- tetragonal BCo₂In₂La (P4/mmm, no. 123): GGA-PBEsol lowest optical phonon frequency at Γ (imaginary shown as negative) 91.61 cm⁻¹
- MoFeIr2 (I-4m2): PET-OMat-S (machine-learned potential) lowest optical phonon frequency at Γ (imaginary shown as negative) 116.9 cm⁻¹
- Si2CGe (Fmm2), -2.4% uniaxial strain along [001], other dimensions held: GGA-PBEsol lowest optical phonon frequency at Γ (imaginary shown as negative) 141.2 cm⁻¹
- cubic AlCuY₂ (Fm-3m, no. 225): PET-OMAD-S (machine-learned potential) lowest optical phonon frequency at Γ (imaginary shown as negative) 61.56 cm⁻¹
- rhombohedral CdTe₄Zn₃ (R3m, no. 160): r²SCAN lowest optical phonon frequency at Γ (imaginary shown as negative) 28.70 cm⁻¹, orientationally averaged electronic relative permittivity ε_r,∞ 7.826, direction-averaged n(0) 2.797
- cubic Cs₂F₆GaNa (Fm-3m, no. 225): r²SCAN lowest optical phonon frequency at Γ (imaginary shown as negative) 83.86 cm⁻¹, orientationally averaged electronic relative permittivity ε_r,∞ 2.266, direction-averaged n(0) 1.505, extraordinary minus ordinary refractive index 0.000
- LiAuGe2 (P-6m2): GGA-PBEsol lowest optical phonon frequency at Γ (imaginary shown as negative) -63.36 cm⁻¹
- rhombohedral Al₂GaN₃ (R3, no. 146): GGA-PBEsol lowest optical phonon frequency at Γ (imaginary shown as negative) 178.5 cm⁻¹, orientationally averaged electronic relative permittivity ε_r,∞ 4.961, direction-averaged n(0) 2.227, extraordinary minus ordinary refractive index 0.043 [lab value: Al2GaN3 (alloy, P63mc): refractive index = 2.176 (film, in the basal plane, prism coupling at 632.8 nm)]
- tetragonal GeTiY (P4/nmm, no. 129), on the lattice of YZrGe: HSE lowest optical phonon frequency at Γ (imaginary shown as negative) 103.0 cm⁻¹
- CaF2-type nickel disilicide, +1% uniaxial strain along [110]: HSE lowest optical phonon frequency at Γ (imaginary shown as negative) 309.2 cm⁻¹
- cubic Al₂NY₆ (Fm-3m, no. 225): GGA-PBEsol lowest optical phonon frequency at Γ (imaginary shown as negative) 51.43 cm⁻¹, conduction-electron mean free path at room temperature 5.475 nm
- monoclinic Se₄TeZr (C2/m, no. 12): r2SCAN+D3(BJ) lowest optical phonon frequency at Γ (imaginary shown as negative) 42.22 cm⁻¹